GaTeS3 (space group P21/c)
functional: r2SCAN+rVV10 shifted to the HSE06 gap
refractive index at 589 nm (at 51° from a): 1.49
refractive index at 589 nm (at 26° from c): 3.03
refractive index at 589 nm (along b): 3.02

monoclinic NdPO₄ (space group P2₁/c)
functional: r2SCAN
shear modulus: 62.2 GPa
Young's modulus: 160 GPa
Poisson ratio: 0.29
density: 5.39 g/cm³
hydrostatic bulk modulus: 124 GPa
universal anisotropy index: 0.50
experiment: shear modulus = 63 GPa (polycrystal), Young's modulus = 157 GPa (monazite), density = 5.43 g/cm³ (monazite, natural mineral, calculated from cell), bulk modulus = 127 GPa (polycrystal)

orthorhombic CsCoCl₃·2H₂O (space group Pcca)
functional: r2SCAN+U
mean phonon frequency (Cs): 51 cm-1
mean phonon frequency (Co): 164 cm-1
mean phonon frequency (O): 399 cm-1
mean phonon frequency (H): 1664 cm-1
mean phonon frequency (Cl): 150 cm-1

Rb2CrSnF6 (space group C2/m)
functional: HSE06
calculated band gap: 3.26 eV

Rb3ZnMn2F9 (space group P-3m1)
functional: HSE06
sizes of the largest moments within atomic spheres (Mn): 4.27 μB

monoclinic Sn₄CaSr₃O₁₂ (space group Pm)
functional: r2SCAN
gap slope with pressure: 65.1 meV/GPa
calculated gap slope with log volume: -10.6 eV
calculated least direct gap slope with log volume: -10.7 eV
hydrostatic bulk modulus: 163 GPa

monoclinic C₂H₈MgN₂O₄Te₂ (space group P2₁/c), 8 GPa
functional: rVV10
volume: 10.8 Å³ per atom

tetragonal Cu₂BiGdO₂S₂ (space group P4mm), 155Gd Mössbauer spectrum
functional: r2SCAN
isomer shift against a source in SmPd3 (Gd): 0.53 mm/s
quadrupole coupling (Gd): 3.13 mm/s
field gradient Vzz (Gd): 7.12 ×10²¹ V/m²
field gradient's asymmetry (Gd): 0.00